Computed values

[PBEsol+DMFT at 600 K with a fixed double counting, paramagnetic] ScV2Pd4Sb4 [I-42m], double counting: fixed, bands: pbesol, kelvin: 600: band gap of the paramagnetic state from DMFT = 0.0 eV, DMFT mass enhancement = 2.12, DMFT electronic specific heat coefficient per formula unit = 58.2 mJ/(mol K²), largest screened local moment along one axis from paramagnetic DMFT = 1.29 μB, largest DMFT instantaneous on-site magnetic moment (z component) = 2.35 μB
[DD-r2SCANH with spin-orbit coupling] BaRh2Si9 [C2/c]: theoretical E_g = 0.24 eV
[r2SCAN+rVV10] Pb2AcBr2F5 [P4/nmm]: average volume per atom = 18.5 Å^3/atom
[HSE06 hybrid DFT] Al2TeSe2 [I41md], Se self-interstitial (Se_i): double acceptor level (2-/-) above E_v = 2.50 eV, double acceptor level (2-/-) below E_c = 0.79 eV
[r2SCAN meta-GGA] Cu2VO4(OH) [P212121]: hull distance = 0.0 meV atom⁻¹, cohesive energy (E_coh) = 4.72 eV per atom, ρ = 4.45 g/cm³
[r2SCAN meta-GGA] NbPd6Au5 [Cmmm]: formation energy per atom = -0.24 eV per atom
[r2SCAN meta-GGA] MgNi5 [Cmmm] (remark: metallic, and in good metals electrons carry most of the heat): K/G = 1.99, speed of sound (longitudinal) = 5.94 km s⁻¹, transverse speed of sound = 3.26 km s⁻¹, average acoustic velocity = 3.63 km s⁻¹, characteristic Debye temperature Θ = 481 K, glass limit of κ_lat = 1.4 W/(m K)
[r2SCAN meta-GGA] Mg3HfCo8 [R3m]: g(E_F) = 0.85 per eV per atom
[r2SCAN+rVV10] GaSbI [C2/m]: hull distance = 98 meV atom⁻¹, cohesive energy (E_coh) = 2.66 eV per atom, ρ = 4.88 g/cm³, formation enthalpy with spin-orbit coupling = -0.227 eV per atom
[r2SCAN meta-GGA] Cu3Mn3S8 [R-3m]: formation energy per atom = -0.63 eV per atom
[r2SCAN meta-GGA] (101)-oriented Nd10Au3As8O10 surface [I4/m], terminated by Nd over As: E_vac − E_F = 3.73 eV
[r2SCAN with spin–orbit coupling] Cr2CoRu [Pmmm]: cobalt orbital moment m_orb for S ∥ c = 0.065 μB, Co orbital moment for magnetization along the a axis = 0.060 μB
[r2SCAN meta-GGA] Ba3Al2(HPO3)6 [R-3]: first-order pressure coefficient of the electronic gap = -14.3 meV/GPa, theoretical V(dE_g/dV) = 0.96 eV, theoretical rate of change of the minimum vertical gap with the natural logarithm of volume = -0.03 eV, bulk modulus (K) = 66.9 GPa
[r2SCANh] K3Ta3O6(BO3)2 [P-62m]: average volume per atom = 13.0 Å^3/atom [lab value: volume 13.02 Å³/atom (diffraction)]
[r2SCAN meta-GGA] ScHf2Ni3 [P4/mmm]: formation energy per atom = -0.43 eV per atom
[PBEsol+D3(BJ)] CsBrF6 [R-3m]: average volume per atom = 17.5 Å^3/atom [lab value: CsBrF6 (R-3): volume 17.48 Å³/atom (diffraction)]